Simulation summary

compound  symmetry  case  measured  theory  remark  result
α-calcium pentafluoroaluminate  -  calcium interstitial  -  r2SCAN with HSE06 band edges  further charges may be stable  zero phonon line (hole capture at charge +1) 7.84 eV; relaxation energy (hole capture at charge +1) 1.85 eV; mean phonon energy (hole capture at charge +1) 45 meV; lower bound on the Huang Rhys factor (hole capture at charge +1) 41.0; classical barrier to nonradiative capture (hole capture at charge +1) 4.86 eV; emission peak if radiative (hole capture at charge +1) 6.00 eV
Ti6WMoC4  R3m  -  -  DFT (PBEsol)  -  formation energy -0.58 eV per atom
Sc3Cu3Sb4  I-43d  -  -  DFT (r2SCAN)  -  formation energy -0.62 eV per atom
CuAu-type In0.5Ga0.5P  -  free carriers (electrons)  -  HSE06 with spin–orbit coupling  -  highest power factor over relaxation time (300 K) 6.7 ×10¹⁰ W/(m K² s); highest power factor over relaxation time (600 K) 33 ×10¹⁰ W/(m K² s); highest power factor over relaxation time (900 K) 80 ×10¹⁰ W/(m K² s)
TlAg23S8F8  P1  -  -  hybrid DFT (HSE06)  -  calculated band gap 1.34 eV
Cu6Zn3As4S12  R3  selenium incorporated on the arsenic sublattice, Wyckoff 9b, (x, y, z) = (0.16, 0.12, 1.0)  -  r2SCAN with HSE06 band edges  further charges may be stable  transition level above valence band (+1/0) 0.36 eV; transition level below conduction band (+1/0) 1.27 eV; transition level above valence band (0/-1) 0.76 eV; transition level below conduction band (0/-1) 0.88 eV; transition level above valence band (-1/-3) 1.34 eV; transition level below conduction band (-1/-3) 0.29 eV
zincblende gallium monoarsenide  -  -  electronic permittivity = 10.9 (cubic), refractive index = 3.4 (at 1360 nm)  hybrid DFT (HSE06)  -  electronic permittivity 10.8; refractive index 3.29; birefringence 0.000; reflectance below the gap 0.285; electronic polarisability 8.32 Å³ per formula unit
Mn(PF6)2  P-1  -  -  r2SCAN+U+rVV10  -  electron mass within layers 16 m_e; electron density of states mass 17 m_e; effective density of conduction states at 300 K 1.8e+21 per cm³; distance to the next conduction band of its spin 0.01 eV; hole density of states mass 35 m_e; effective density of valence states at 300 K 5.2e+21 per cm³
CaNiCu2  R3m  -  -  DFT (r2SCAN)  -  colour CIELAB (L*) 79; colour CIELAB (a*) 1; colour CIELAB (b*) 2; colour CIELAB (C*) 2
diamond cubic Si  Fd-3m  interstitial Ru  -  r2SCAN with HSE06 band edges  -  unpaired electrons (charge +1) 1; unpaired electrons (charge 0) 2; unpaired electrons (charge -1) 1
CaHgO2  P63/mmc  lanthanum incorporated on the calcium sublattice, 1/8 substitution  -  DFT (r2SCAN)  -  lattice constant a 3.607 Å; lattice constant c 12.52 Å; mean distance from the doped site to its 6 nearest neighbours 2.412 Å; change in volume per atom 2.262 %
BiNbO4  C2/c  -  BiNbO4 (P-1): volume = 13.55 Å³/atom (diffraction)  DFT (r2SCAN)  -  volume 13.2 Å³ per atom
ReAlGe  I4mm  -  -  DFT (r2SCAN)  -  shear modulus 164 GPa; Young's modulus 390 GPa
4H-stannic sulfide  -  (0001)-plane biaxial strain: -1%  SnS2 (P-3m1): thermal conductivity = 3.45 W/(m K) (nanostructure, 16 nm, in the basal plane, 295 K, microfabricated thermoelectric measurement platform)  r2SCAN+D3(BJ)  -  lowest optical phonon at the zone centre (negative if imaginary) 25.93 cm⁻¹; mean lattice thermal conductivity at 300 K 12.00 W/(m K); lattice thermal conductivity across the c axis at 300 K 17.20 W/(m K); lattice thermal conductivity along the c axis at 300 K 1.604 W/(m K); mean lattice thermal conductivity at 300 K with a single isotope of each element 12.33 W/(m K)
Rb2Ni3S4  Fmmm  -  -  DFT (r2SCAN)  -  rms displacement at 298 K (S, a) 0.114 Å; rms displacement at 298 K (S, b) 0.114 Å; rms displacement at 298 K (S, c) 0.128 Å
monazite-type bismuth orthoarsenate  -  temp. 300 K  -  DFT (r2SCAN)  -  lattice thermal conductivity (a) 1.7 W/(m K); lattice thermal conductivity (b) 1.1 W/(m K); lattice thermal conductivity (c) 1.6 W/(m K)